URh6Si4 (#187) | r²SCAN | n(U 6d) per atom summed over filled states 2.7 | occupied U 6d band center relative to the Fermi level -3.54 eV | n(U 5f) per atom summed over filled states 2.9 | occupied U 5f band center relative to the Fermi level -0.99 eV | n(Rh 4d) per atom summed over filled states 8.3 | occupied Rh 4d band center relative to the Fermi level -3.24 eV
KNiAsCl6 (P312) | r2SCAN+U+rVV10 | average electron effective mass 19.00 m_0
C5H9NO3S (#1) | r2SCAN+D3(BJ) | cell volume per atom 9 Å3/atom; vs experiment: volume 9.70 Å³/atom (298 K, diffraction)
Sr2Pt4In3Bi (#115) | r²SCAN | mean Sr Bader volume 19.8 Å^3 | mean Pt Bader volume 28.4 Å^3 | mean In Bader volume 20.2 Å^3 | mean Bi Bader volume 26.1 Å^3
Ba4Ir4Ga2SiGe (#107), using the Ca4Ir4Ga2SiGe cell parameters | HSE | calculated bandgap energy 0.0 eV
Ga5Al2Sb7 (#119) | HSE | calculated widest gap in the density of states around EF 1.068 eV | calculated electronic gap between occupied and empty levels 1.068 eV
Ga2SiSe (#122) | r2SCAN+D3(BJ) | formation energy -0.3 eV atom⁻¹
Sn3Bi3Sb (P-1) | r2SCAN+rVV10 | electronic density of states N(EF) with SO coupling 0.49 per eV per atom
CaPtTeO6 (#149), calculated at 300 K | r²SCAN | lattice thermal conductivity (κl) along [100] 19 W/(m·K) | κL along b 19 W/(m·K) | κL along c 5.5 W/(m·K)
BiCdO3 (#146) | r²SCAN | basal-plane hole effective mass 3.1 m_0 | hole eff. mass (c direction) 3.3 m_0
Mo2Cr4Al3C3 (#15) | r²SCAN | mean Mo Bader volume 15.7 Å^3 | mean Cr Bader volume 11.1 Å^3 | mean Al Bader volume 12.7 Å^3 | mean C Bader volume 9.4 Å^3
Sn2Se3S (#2) | HSE | calculated bandgap energy 1.1 eV
TaNbSi2P2 (#6) | GGA-PBEsol (remark: doubtful: the cell's symmetry or starting geometry may have kept it from a lower structure) | density 6.680 g/cm^3 | unit-cell parameter a 7.904 angstrom | lattice constant b 3.173 angstrom | unit-cell parameter c 8.682 angstrom | lattice parameter β (conventional cell) 116.5 °
ScGaAlP3 (#21) | TASK | average electron effective mass 0.57 m_0
zinc-blende BeS (F-43m), +0.75% biaxial strain in the (111) plane | mBJ | average electron effective mass 0.40 m_0
alpha-SrSiO3 (#15), O-site vacancy (VO), Wyckoff site 8f, x = 0.22, y = 0.41, z = 0.38, optimal growth conditions for forming this defect | r2SCAN with HSE06 band edges (remark: further charges may be stable) | defect formation energy of the +2 charge state for EF at the valence band edge -3.44 eV | defect formation energy of the +1 charge state for EF at the valence band edge -1.92 eV | defect formation energy of the 0 charge state for EF at the valence band edge 1.02 eV
(110)-oriented Sn2SiS4 surface (#14), top layer Sn, then S | r2SCAN+rVV10 | vertical relaxation of surface tin (negative towards the centre of the slab) -0.17 angstrom
Y3CuSi2Al3 (#189) | PET-OMAD-S (machine-learned potential) | cell volume per atom 19 Å3/atom
NaLi2MnO4 (#31) | r2SCAN+U | Curie point temperature 11 K | molecular-field ordering temperature 15 K | Curie–Weiss θ 15 K | spin-wave bandwidth 7.1 meV | spin wave stiffness D 14 meV Å² | exchange stiffness coefficient 0.12 pJ/m
Sr3Ga2O6 (I4/mmm), N on O's site, site 8g at 0 0.5 0.08 | r2SCAN with HSE06 band edges | zero-phonon transition energy for hole capture by the q = -1 defect 2.15 eV | reorganisation energy λ for hole capture by a centre of charge -1 0.94 eV | average phonon energy for hole capture in charge state -1 50 meV | Huang–Rhys factor S (lower bound, hole capture, q = -1) 19.0 | classical barrier for nonradiative hole capture in charge state -1 0.38 eV | emission maximum assuming radiative hole capture by a center of charge -1 1.20 eV
CeTaV2O6 (#146) | HSE | magnitude of the largest V magnetic moment within atomic spheres 2.16 μB | magnitude of the largest Ce magnetic moment within atomic spheres 0.93 μB
Sb2SSeTe (#11) | HSE06+D3 | mean nearest-neighbor distance dNN(Sb) 2.608 angstrom
Ge4SeS3 (#2), S-on-Se antisite (SSe), at the defect's most favorable μ limit | r2SCAN+rVV10 with HSE06 band edges | defect formation energy of the 0 charge state for EF at the valence band edge -0.04 eV
Pa2O2Se2S (#166) | r2SCAN+rVV10 shifted to the HSE06 gap | calculated absorption threshold measured from the band-gap energy 0.13 eV | absorption threshold for vertical transitions at α = 10 μm⁻¹ 1.88 eV | α at 589 nm (direct transitions only) 20 per μm | ideal solar cell efficiency for a 0.5 μm thick absorber with direct absorption only 29.8 %
Ca2YW2O8(AsO4) (I41/a), at 600 K | r²SCAN | phonon frequency below which 50% of the heat is carried for a grain size of 100 nm 66 cm-1 | phonon frequency below which 90% of the heat is carried for a grain size of 100 nm 384 cm-1
BeCd3TeS3 (#160) | GGA-PBEsol (remark: doubtful) | average high-frequency dielectric constant 6.988 | n_avg (long-wavelength limit, mean over directions) 2.643
perovskite KMgF3, electrons | r2SCAN + spin-orbit coupling | thermopower S with 1e+18 carriers/cm³ at room temperature -409 uV/K | thermopower S with 1e+19 carriers/cm³ at room temperature -218 uV/K | thermopower S with 1e+20 carriers/cm³ at room temperature -71 uV/K
ScPdIn5 (P4/mmm) | HSE | formation energy -0.4 eV atom⁻¹
SrCu5As3 (#63) | r²SCAN | imaginary dielectric function ε2 (interband only) at 3 eV 14 | imaginary dielectric function ε2 (interband only) at 5 eV 8.1
SrAgScSe2S (#63) | r²SCAN | formation energy -1.6 eV atom⁻¹
C14H12Cl4Sn (C2/c) | r2SCAN+rVV10 | splitting of the top two valence bands 0.00 eV
MoWSi4 (#129) | r²SCAN | density of states within about 0.4 eV of the Fermi energy 0.088 states/eV per atom